Computed values

| Crystal | Space group | Theory | Isotropic shear modulus [GPa] | Isotropic Young's modulus [GPa] | Isotropic Poisson's ratio | Elastic constant C11 [GPa] | Elastic constant C12 [GPa] | Elastic constant C13 [GPa] | observed |
|---|---|---|---|---|---|---|---|---|---|
| famatinite-type Cu$_3$SbSe$_4$ | - | HSEsol | 28.1 | 74.1 | 0.319 | 90.2 | 57.5 | 56.8 | shear modulus 19 GPa (298 K), Young's modulus 53 GPa (298 K), Poisson's ratio 0.3 (polycrystal, 96.6% dense, 295 K, from measured sound velocities) |
| uraninite (UO$_2$) | - | revPBE+D3 | 90.3 | 236 | 0.307 | 377 | 118 | 118 | shear modulus 83.1 GPa, Young's modulus 230.5 GPa (single crystal, 298 K, Voigt-Reuss-Hill average of ultrasonic single-crystal constants), Poisson's ratio 0.316 (single crystal, 298 K, Voigt-Reuss-Hill average of ultrasonic single-crystal constants), C11 396 GPa (cubic, single crystal, 298 K), C12 121 GPa (single crystal, 300 K) |
| AlB2-type HfB$_2$ | P6/mmm, #191 | LAK | 258 | 583 | 0.128 | 631 | 62.8 | 124 | shear modulus 236 GPa (hexagonal, average shear modulus), Young's modulus 500 GPa (polycrystal), Poisson's ratio 0.118 |
| spinel ZnCr$_2$O$_4$ | - | PBEsol | 60.4 | 164 | 0.360 | 266 | 161 | 161 | - |